## CuIr (No. 221)
PBEsol+DMFT results
electronic heat capacity coefficient γ: 12.082 mJ/(mol K²)

## AuCoO2 (No. 194)
r²SCAN+U results
isochoric heat capacity (50 K): 13.2 J/(mol K)
isochoric heat capacity (100 K): 29.2 J/(mol K)
isochoric heat capacity (200 K): 55.6 J/(mol K)
isochoric heat capacity (298 K): 72.8 J/(mol K)
isochoric heat capacity (600 K): 91.6 J/(mol K)
isochoric heat capacity (1000 K): 96.4 J/(mol K)

## LaPtIn (P-62m)
PBEsol + SOC results
superconducting gap: 0.051 meV
London penetration depth: 81 nm
coherence length: 970 nm
Sommerfeld coefficient with phonon enhancement: 6.8 mJ/(K² mol of formula units)
states of both spins at Fermi level: 0.67 per eV per atom
plasma energy: 2.9 eV
measured: Sommerfeld coefficient = 7.35 mJ/(mol K²) (at a low temperature, from the heat capacity, on a polycrystal)

## BeCd3Te4 (No. 8)
PET-OMAD-S (machine-learned potential) results
mean linear thermal expansion coefficient at 300 K: 7.561 10⁻⁶/K
mean Grüneisen parameter at 300 K: 0.762
heat capacity at constant pressure at 300 K: 190.56 J/(mol K)
entropy at 298.15 K: 342.88 J/(mol K)

## Au6BaGe4 (No. 1)
DFT-r2SCAN results
energy above hull: 102 meV/atom
cohesive energy: 3.64 eV/atom
states at Fermi level: 0.29 per eV per atom
unenhanced Sommerfeld coefficient: 7.6 mJ/(mol K²)
density: 11.18 g/cm³
formation energy with spin-orbit coupling: -0.188 eV/atom

## MoNb (No. 221)
DFT-PBEsol results
mean linear thermal expansion coefficient at 300 K: 5.529 10⁻⁶/K
mean Grüneisen parameter at 300 K: 1.618
heat capacity at constant pressure at 300 K: 47.56 J/(mol K)
entropy at 298.15 K: 58.32 J/(mol K)

## Ca6S8Zr (No. 225)
DFT-r2SCAN results
vibrational entropy (50 K): 24 J/(mol K)
vibrational entropy (100 K): 110 J/(mol K)
vibrational entropy (200 K): 288 J/(mol K)
vibrational entropy (298 K): 420 J/(mol K)
vibrational entropy (600 K): 669 J/(mol K)
vibrational entropy (1000 K): 858 J/(mol K)

## Sc2AlSn2 (Immm)
DFT-r2SCAN results
energy above hull: 136 meV/atom
cohesive energy: 4.09 eV/atom
states at Fermi level: 0.49 per eV per atom
unenhanced Sommerfeld coefficient: 5.75 mJ/(mol K²)
density: 5.22 g/cm³
formation energy with spin-orbit coupling: -0.459 eV/atom

## AlFe2Mo (No. 225)
PBEsol+DMFT results
remark: not the ground state
electronic heat capacity coefficient γ: 21.084 mJ/(mol K²)

## B6LiNb2 (No. 191)
DFT-r2SCAN results
energy above hull: 0.0 meV/atom
cohesive energy: 6.38 eV/atom
states at Fermi level: 0.22 per eV per atom
unenhanced Sommerfeld coefficient: 4.59 mJ/(mol K²)
density: 5.32 g/cm³

## AgNi2S4V (No. 111)
PBEsol+DMFT results
electronic heat capacity coefficient γ: 67.048 mJ/(mol K²)

## Co3W (No. 187)
PBEsol+DMFT results
electronic heat capacity coefficient γ: 37.000 mJ/(mol K²)

## TlEuOs2O8 (C2/c)
DFT-r2SCAN results
energy above hull: 0.0 meV/atom
cohesive energy: 5.17 eV/atom
states at Fermi level: 0.38 per eV per atom
unenhanced Sommerfeld coefficient: 10.6 mJ/(mol K²)
density: 8.95 g/cm³
formation energy with spin-orbit coupling: -1.561 eV/atom

## Mg8RuZn2 (No. 12)
DFT-r2SCAN results
energy above hull: 74 meV/atom
cohesive energy: 2.11 eV/atom
states at Fermi level: 0.44 per eV per atom
unenhanced Sommerfeld coefficient: 11.3 mJ/(mol K²)
density: 3.37 g/cm³

## Hf2Co3Ni4 (C2/m), -0.8% biaxial strain in the (010) plane
PBEsol+DMFT results
electronic heat capacity coefficient γ: 50.967 mJ/(mol K²)

## IrPt3Te8 (No. 12)
r²SCAN+rVV10 results
energy above hull: 0.0 meV/atom
cohesive energy: 4.26 eV/atom
states at Fermi level: 0.18 per eV per atom
unenhanced Sommerfeld coefficient: 5.2 mJ/(mol K²)
density: 10.01 g/cm³
formation energy with spin-orbit coupling: -0.402 eV/atom

## Sr2CaSe3 (Immm)
r²SCAN+rVV10 results
isochoric heat capacity (50 K): 57.0 J/(mol K)
isochoric heat capacity (100 K): 111.6 J/(mol K)
isochoric heat capacity (200 K): 138.6 J/(mol K)
isochoric heat capacity (298 K): 144.6 J/(mol K)
isochoric heat capacity (600 K): 148.2 J/(mol K)
isochoric heat capacity (1000 K): 149.4 J/(mol K)

## PdPt5Zn4 (No. 123)
PBEsol+DMFT results
electronic heat capacity coefficient γ: 9.12 mJ/(mol K²)

## Co2Sc5 (No. 15)
DFT-r2SCAN results
energy above hull: 38 meV/atom
cohesive energy: 4.36 eV/atom
states at Fermi level: 1.12 per eV per atom
unenhanced Sommerfeld coefficient: 18.48 mJ/(mol K²)
density: 4.14 g/cm³

## Co4FeGa (No. 156)
r²SCAN, harmonic results
ratio of the lowest phonon gap's upper edge to its lower (1 if there is no gap) by r2SCAN: 1
zero-point energy by r2SCAN: 38.4 meV per atom
vibrational entropy at 298 K by r2SCAN: 163.2 J/(mol K)
harmonic heat capacity per volume at 298 K by r2SCAN: 3.316 MJ/(m³·K)

## amorphous Bi63Pb37 oxide
r²SCAN+rVV10 results
remark: a learned potential made the glass
vibrational entropy at 300 K: 3.87 k_B per atom
zero-point energy: 45.0 meV/atom

## Ag2RuBr6 (R-3)
r²SCAN+rVV10 results
energy above hull: 0.0 meV/atom
cohesive energy: 2.83 eV/atom
states at Fermi level: 0.43 per eV per atom
unenhanced Sommerfeld coefficient: 9.18 mJ/(mol K²)
density: 5.66 g/cm³

## WRh3 (Pm-3m)
PBEsol+DMFT results
electronic heat capacity coefficient γ: 8.236 mJ/(mol K²)

## BaPd2SbSn (No. 11)
DFT-r2SCAN results
energy above hull: 0.0 meV/atom
cohesive energy: 4.04 eV/atom
states at Fermi level: 0.51 per eV per atom
unenhanced Sommerfeld coefficient: 5.95 mJ/(mol K²)
density: 8.05 g/cm³
formation energy with spin-orbit coupling: -0.827 eV/atom

## BaIrMg2Zn (No. 123)
DFT-r2SCAN results
energy above hull: 43 meV/atom
cohesive energy: 3.10 eV/atom
states at Fermi level: 0.52 per eV per atom
unenhanced Sommerfeld coefficient: 6.15 mJ/(mol K²)
density: 5.79 g/cm³
formation energy with spin-orbit coupling: -0.283 eV/atom

## dicobalt boride (Co2B) (No. 140), +2.4% biaxial strain parallel to (001)
PBEsol+DMFT results
electronic heat capacity coefficient γ: 27.999 mJ/(mol K²)
measured: unstrained Co2B (I4/mcm): Sommerfeld coefficient = 13.401 mJ/(mol K²)

## Cu2GeSTe3Zn (No. 8)
r²SCAN+rVV10 results
vibrational entropy (50 K): 44.8 J/(mol K)
vibrational entropy (100 K): 118.4 J/(mol K)
vibrational entropy (200 K): 228.8 J/(mol K)
vibrational entropy (298 K): 302.4 J/(mol K)
vibrational entropy (600 K): 438.4 J/(mol K)
vibrational entropy (1000 K): 539.2 J/(mol K)

## Cd2DyMg4Yb (No. 115)
r²SCAN, quasi-harmonic to first order, at constant pressure, with the electrons' part, if any results
heat capacity at constant pressure at 300 K by r2SCAN: 198.4 J/(mol K)

## Rh3Zn8 (No. 12)
DFT-r2SCAN results
energy above hull: 48 meV/atom
cohesive energy: 2.91 eV/atom
states at Fermi level: 0.36 per eV per atom
unenhanced Sommerfeld coefficient: 9.5 mJ/(mol K²)
density: 9.29 g/cm³

## Mn3Rh (P-4m2), +5.4% shear strain between [001] and [110]
PBEsol+DMFT results
electronic heat capacity coefficient γ: 54.64 mJ/(mol K²)

## Ni2Pd (No. 164)
PBEsol+DMFT results
electronic heat capacity coefficient γ: 73.80 mJ/(mol K²)

## Pd3S2 (C2/c)
DFT-r2SCAN results
energy above hull: 114 meV/atom
cohesive energy: 3.92 eV/atom
states at Fermi level: 0.45 per eV per atom
unenhanced Sommerfeld coefficient: 5.25 mJ/(mol K²)
density: 7.62 g/cm³